Hf2MoRu (space group P4/mmm) / PBEsol+DMFT / γel 8.244 mJ/(mol K²)
CuNbSe2 (space group P21/m) / r2SCAN / E_hull 64 meV/atom / cohesive energy 4.55 eV/atom / DOS(EF) 0.30 per eV per atom / bare Sommerfeld coefficient 2.80 mJ/(mol K²) / D_calc 6.90 g/cm3
Pd14AgSb (space group I4/mmm) / r2SCAN, harmonic / ω_upper/ω_lower of the lowest phonon gap (r2SCAN, 1 if none) 1 / r2SCAN zero-point vibrational energy 25.4 meV/atom / vibrational entropy S_vib at 298 K (r2SCAN) 598 J/(mol K)
NaBa2RuO6 (space group Fm-3m), (1 1 0)-oriented surface, 11.6 Å thick layer / PBEsol+DMFT / γel 31.85 mJ/(mol K²)
MnCu4Al5 (space group P4/mmm), biaxially strained by -2.25% in the (100) plane, cell otherwise fixed / PBEsol+DMFT / γel 26.24 mJ/(mol K²)
MoTe2 (space group Pmn21) / r2SCAN+rVV10 / E_hull 15 meV/atom / cohesive energy 3.96 eV/atom / DOS(EF) 0.22 per eV per atom / bare Sommerfeld coefficient 1.53 mJ/(mol K²) / D_calc 7.46 g/cm3 / ΔHf (incl. SOC) -0.287 eV/atom [experiment: MoTe2 (P21/m): formation enthalpy = -84 kJ/mol, or -0.2902 eV/atom (powder, 298.15 K, quoted from O'Hare and Hope); MoTe2 (P63/mmc): cohesive energy = 4.05 eV per atom (heats of formation); MoTe2 (hexagonal, P63/mmc): density = 7.7 g/cm³ (298 K)]
Cs2Rb3IrO6 (space group C2/m) / r2SCAN / E_hull 23 meV/atom / cohesive energy 3.58 eV/atom / DOS(EF) 0.54 per eV per atom / bare Sommerfeld coefficient 15.1 mJ/(mol K²) / D_calc 5.47 g/cm3 / ΔHf (incl. SOC) -1.277 eV/atom
Nb4NiSi (space group P4/mcc) / r2SCAN / E_hull 41 meV/atom / cohesive energy 6.24 eV/atom / DOS(EF) 0.86 per eV per atom / bare Sommerfeld coefficient 12.12 mJ/(mol K²) / D_calc 7.96 g/cm3
BaCrCuAs2 (space group I-4m2) / r2SCAN / E_hull 0.0 meV/atom / cohesive energy 3.75 eV/atom / DOS(EF) 0.39 per eV per atom / bare Sommerfeld coefficient 4.55 mJ/(mol K²) / D_calc 6.06 g/cm3
CrPSe2S2 (space group C2/m) / r2SCAN+rVV10 / heat capacity at 50 K and constant volume 31.8 J/(mol K) / heat capacity at 100 K and constant volume 74.4 J/(mol K) / heat capacity at 200 K and constant volume 115.2 J/(mol K) / heat capacity at 298 K and constant volume 130.8 J/(mol K) / heat capacity at 600 K and constant volume 144.6 J/(mol K) / heat capacity at 1000 K and constant volume 147.6 J/(mol K)
CsYbS2 (space group P63/mmc) / r2SCAN+rVV10 / E_hull 0.0 meV/atom / cohesive energy 4.23 eV/atom / DOS(EF) 0.42 per eV per atom / bare Sommerfeld coefficient 3.96 mJ/(mol K²) / D_calc 5.51 g/cm3 / ΔHf (incl. SOC) -1.961 eV/atom
ScZrZn17 (space group R3m) / r2SCAN / E_hull 0.0 meV/atom / cohesive energy 2.03 eV/atom / DOS(EF) 0.20 per eV per atom / bare Sommerfeld coefficient 8.7 mJ/(mol K²) / D_calc 7.38 g/cm3